Computed values

[r2SCAN] LiAlO2 (space group Ia-3d): static dielectric constant = 5
[r2SCAN] LaMn2SiN (space group Cmcm), T = 600 K: cubic forces at classical thermal displacements percent of harmonic = 23, four phonon percent of heat carrying phonons scattering = 6, tunnelling percent of conductivity = 3
[r2SCAN] Ca2YPaO6 (space group R3): r2SCAN gap without the coupling = 3.86 eV
[MACE-MPA-0 (machine-learned potential)] ZrV3O6 (space group R-3): bulk modulus = 123 GPa
[r2SCAN] Ca4Al2Si2O11 (space group C2): elastic constant (C44) = 75.7 GPa, elastic constant (C55) = 75.1 GPa, elastic constant (C66) = 91.9 GPa, elastic constant (C15) = 16.6 GPa, elastic constant (C25) = -18.5 GPa, elastic constant (C35) = -0.7 GPa
[HSE06] HfO2 (space group Pca2_1), interstitial Sn diffusion, polar orthorhombic, charge state +4 (remark: r2SCAN's barrier changed by +0.41 eV from the smaller supercell to the larger, so it may not be converged in the cell's size): migration barrier (along [0 0 1]) = 2.61 eV
[PBEsol] ordered GeAs0.5P0.5 (space group Aem2), 4/4 superlattice: density of states within about 0.4 eV of the Fermi level = 0.260 states/eV per atom
[r2SCAN+rVV10] glassy Ge44Se34Si22 (remark: a learned potential made the glass; this method failed its lab check; its conductivities tend to be low): Allen-Feldman thermal conductivity (100 K) = 0.212 W/(m K), Allen-Feldman thermal conductivity (150 K) = 0.233 W/(m K), Allen-Feldman thermal conductivity (200 K) = 0.243 W/(m K), Allen-Feldman thermal conductivity (250 K) = 0.248 W/(m K), Allen-Feldman thermal conductivity (400 K) = 0.253 W/(m K), Allen-Feldman thermal conductivity (500 K) = 0.255 W/(m K)
[rVV10] C17H22B10 (space group P-1), pressure: 6 GPa (remark: doubtful: the cell isn't fully relaxed): volume = 7 Å³ per atom [experimental value: C17H22B10 (P-1) at ambient pressure: volume = 9.63 Å³/atom (293 K, diffraction)]
[r2SCAN+rVV10] PbHS (space group P2_1/c): computed least direct gap = 2.10 eV, computed band gap with spin-orbit coupling = 1.64 eV
[r2SCAN+rVV10 with HSE06 band edges] P41212 TeO2(101) on Fm-3m GeTe(100): valence offset (film less substrate) = -3.11 eV, conduction offset (film less substrate) = 0.73 eV
[r2SCANh] Yb (space group Fm-3m): lattice constant a = 5.328 Å [experimental value: a = 5.46 Å (fcc, 298 K)]
[r2SCAN] Ca8IrPd2 (space group C2/m): nearest neighbours (Ca–Pd) = 2.91 Å, nearest neighbours (Ca–Ir) = 2.97 Å
[r2SCAN+U+rVV10] PbMnCl6 (space group C2/c): other spins edge below the valence band top = 0.05 eV, other spins edge above the conduction band bottom = 1.70 eV
[r2SCAN] TiPt8 (space group I4/mmm): highest phonon energy = 29 meV
[HSE06] C3H7ClN6 (space group C2/m): computed band gap = 5.3 eV